Calculated properties

crystal & symmetry & case & method & remark & result & experimental value \\
\hline
Ba7Ti2Nb4O21 & R-3m & - & DFT (r2SCAN) & - & ab-plane hole mass 3.2 mₑ; hole effective mass along [001] 14 mₑ & - \\
Zn$_5$FeZr$_6$ & Immm & - & DFT-PBEsol & - & bulk modulus K 122 GPa & - \\
La6AsO12 & R-3 & - & DFT (r2SCAN) & - & C$_{11}$ 182 GPa; C$_{12}$ 103 GPa; C$_{13}$ 81.3 GPa; C$_{33}$ 206 GPa; C$_{44}$ 46.5 GPa; C$_{14}$ 5.2 GPa & - \\
Ca$_3$(BO$_3$)$_2$ (tricalcium diborate) & R$\bar{3}$c & substitutional Pr on the Ca site & r2SCAN with HSE06 band edges & - & unpaired electron count excluding 4f shells at charge +1 0.00; unpaired electron count excluding 4f shells at charge 0 1; unpaired electron count excluding 4f shells at charge -1 0.00 & - \\
MgCu$_2$SiSeS$_3$ & Cm & - & hybrid DFT (HSE06) & - & high-frequency relative permittivity 5.71; refractive index 2.39; Δn 0.085; R (below E$_g$) 0.168; electronic polarizability 22.6 Å³ per formula unit & - \\
Bi$_2$Se$_3$(0001)/InPS$_4$(100) heterojunction & - & - & r2SCAN+rVV10 with HSE06 band edges & - & valence band lineup (film measured from the substrate) 1.52 eV & - \\
SnSi3 & P-6m2 & on the lattice of GeSi3 & hybrid DFT (HSE06) & - & calculated band gap E$_g$ 0.0 eV & - \\
DyKS$_2$ & R$\bar{3}$m & p-type conduction & r2SCAN + SOC & - & S (600 K, doping 1e+18 cm⁻³) 632 μV/K; S (600 K, doping 1e+19 cm⁻³) 435 μV/K; S (600 K, doping 1e+20 cm⁻³) 249 μV/K; S (600 K, doping 1e+21 cm⁻³) 105 μV/K & - \\
CI$_2$Se$_4$ & Pna2$_1$ & - & PET-OMat-S+D3(BJ) (machine-learned potential) & doubtful: it relaxed to a cell whose proportions differ from the given one's by over 8% & volume 29 Å³/atom & - \\
Pt$_2$La$_2$O$_7$ & Fd$\bar{3}$m & - & DFT (r2SCAN) & - & energy above the ground-state hull 1 meV/atom; cohesive energy (E$_{coh}$) 5.68 eV/atom; D$_{calc}$ 8.85 g/cm^3; formation energy with SOC -2.141 eV/atom & - \\
Co$_{0.55}$Fe$_{0.31}$B$_{0.14}$ glass & - & - & DFT (r2SCAN) & a learned potential made the glass & harmonic specific heat at 100 K 0.231 J g⁻¹ K⁻¹; harmonic specific heat at 150 K 0.324 J g⁻¹ K⁻¹; harmonic specific heat at 200 K 0.377 J g⁻¹ K⁻¹; harmonic specific heat at 250 K 0.409 J g⁻¹ K⁻¹; harmonic specific heat at 300 K 0.430 J g⁻¹ K⁻¹; harmonic specific heat at 400 K 0.453 J g⁻¹ K⁻¹ & - \\
CrTl$_3$S$_3$ & P2$_1$/m & - & r2SCAN+rVV10 & - & mean-field estimate of the ordering temperature 212 K; T$_{CW}$ 212 K; magnon energy bandwidth 58 meV & CrTl3S3 (phase not stated): Curie-Weiss temperature 55.3 K (powder, magnetic susceptibility) \\
Ca$_{10}$Sb$_4$O$_3$ & I4/mmm & - & DFT (r2SCAN) & - & ε$_2$ at 0.5 eV excluding the intraband (Drude) term 25; ε$_2$ at 0.75 eV excluding the intraband (Drude) term 13; ε$_2$ at 1 eV excluding the intraband (Drude) term 8.9; ε$_2$ at 1.25 eV excluding the intraband (Drude) term 3.7; ε$_2$ at 1.5 eV excluding the intraband (Drude) term 1.5; ε$_2$ at 2 eV excluding the intraband (Drude) term 1.0 & - \\
CdYRbCl$_6$ & P$\bar{3}$1c & - & r2SCAN+rVV10 & - & m$_e$* (∥ ab) 0.78 mₑ; electron effective mass along [001] 5.1 mₑ & - \\
SbP$_5$O$_{15}$ & P2$_1$/m & - & r2SCAN+rVV10 & - & energy above the ground-state hull 96 meV/atom; cohesive energy (E$_{coh}$) 5.02 eV/atom; D$_{calc}$ 3.17 g/cm^3; formation energy with SOC -2.007 eV/atom & - \\
(131)-oriented CrMg$_5$S$_6$ surface & C2/m & CrMg5S6 termination above CrMg5S6, from the bulk band edges & DFT (r2SCAN) & - & surface EA 3.1 eV & - \\
(101)-oriented Y$_2$S surface & P4/nmm & - & DFT (r2SCAN) & - & surface formation energy 1.1 J m⁻² & - \\
(001)-oriented SnGe$_2$ surface & Imma & H-terminated 9.0 Å slab & DFT-PBEsol & - & calculated band gap E$_g$ 0.2 eV & - \\
C$_{16}$H$_{19}$NO$_2$S & P$\bar{1}$ & - & r2SCAN+rVV10 shifted to the HSE06 gap & - & absorption threshold for vertical transitions at α = 1 μm⁻¹ 4.35 eV; calculated absorption onset relative to the band gap 0.01 eV; absorption threshold for vertical transitions at α = 10 μm⁻¹ 4.53 eV; absorption coefficient at 589 nm from direct transitions 0.00 per μm; theoretical maximum power conversion efficiency of a 0.5 μm thick solar cell from direct absorption 0.0 % & - \\
Hf5CN4 & I4/m & - & DFT (r2SCAN) & - & D$_{calc}$ 13.57 g/cm^3; energy relative to competing phases 11 meV/atom; cohesive energy (E$_{coh}$) 7.68 eV/atom; DOS at E$_F$ 0.28 per eV per atom & - \\
Sn$_5$Rh$_3$Ba$_2$ & Ibam & - & DFT (r2SCAN) & - & tin 5p occupation number per atom 2.8; E$_F$-referenced center of mass of the occupied Sn 5p partial DOS -2.74 eV & - \\
Rh$_{14}$Sr$_5$B$_{10}$ & Fmmm & - & DFT (r2SCAN) & - & volume 14 Å³/atom & volume 13.74 Å³/atom (diffraction) \\
Ba$_3$PN & Pmc2$_1$ & - & r2SCAN+rVV10 & - & mean Ba Bader volume 29.3 Å3; mean P Bader volume 45.9 Å3; mean N Bader volume 20.5 Å3 & - \\
EuKPSe$_4$ & P2$_1$/m & - & vdW-DF2 & in its own antiferromagnetic order & net spin moment 0.0 μB/atom & - \\